Simulation summary

Within r²SCAN, Lu3In in P63/mmc is found to have an average volume per atom of 26.4 Å³/atom.
Within rev-vdW-DF2, GaAlN2 in R3m (-1.6% biaxial strain in the (0001) plane) is found to have an average volume per atom of 10.8 Å³/atom.
Within r²SCAN, monoclinic TlSr3As3 in Cm is found to have an average volume per atom of 30.2 Å³/atom.
Ba3CaTb8Pd4O20 in Pnc2 was studied in r²SCAN, where its average volume per atom equals 13.9 Å³/atom.
MgAlPSe in Pmn21 was studied in r²SCAN+rVV10, where its average volume per atom equals 23.0 Å³/atom.
tetragonal Th2Y in I4/mmm was studied in r²SCAN, where its average volume per atom equals 32.6 Å³/atom.
Within PET-OMat-S (machine-learned potential), CsCl-type MgPd in Pm-3m is found to have an average volume per atom of 16.2 Å³/atom. In experiments on it, the volume is 15.19 Å³/atom (diffraction).
orthorhombic Al2PtTh in Cmcm (treated as non-magnetic) was studied in r²SCAN, where its average volume per atom equals 20.1 Å³/atom.
Within r²SCAN+rVV10, rhombohedral HgC2F6 in R-3m is found to have an average volume per atom of 13.9 Å³/atom.
Within r²SCAN+rVV10, tetragonal CaSiP2 in I-42d is found to have an average volume per atom of 21.4 Å³/atom.
tetragonal Ge2Si in I4_1/amd ((001) in-plane biaxial strain of +1%) was studied in GFN1-xTB (tight binding), where its average volume per atom equals 23.8 Å³/atom.
Within r²SCAN, cubic AuScSi in F-43m is found to have an average volume per atom of 19.5 Å³/atom. Experiment gives AuScSi (P-6m2) a volume of 17.42 Å³/atom (diffraction).
Within r²SCAN, hexagonal Na2ZrO6 in P-62m is found to have an average volume per atom of 13.9 Å³/atom.
Within r²SCAN, orthorhombic Al2Cs2As2O7 in Imm2 is found to have an average volume per atom of 18.9 Å³/atom.
Within vdW-DF-cx, cubic ordered ZnTe0.25Se0.75 in P-43m is found to have an average volume per atom of 24.8 Å³/atom.
TcAl2 in I4/mmm was studied in r²SCAN, where its average volume per atom equals 14.3 Å³/atom.